| formula | symmetry | case | functional | volume [Å³/atom] | measured |
|---|---|---|---|---|---|
| ordered Mg0.25Hg0.75Se0.75Te0.25 | P3m1 | -3% biaxial strain in the (11-20) plane | MS0 | 29.0 | - |
| ordered Sn0.25Ge0.25Si0.5O2 | Cmm2 | - | PBEsol | 9.3 | - |
| CaB2O2(OH)4 | C2/c | - | r²SCAN | 8.1 | volume 8.18 Å³/atom (diffraction) |
| SrCo12B6 | R-3m | - | r²SCAN | 10.0 | - |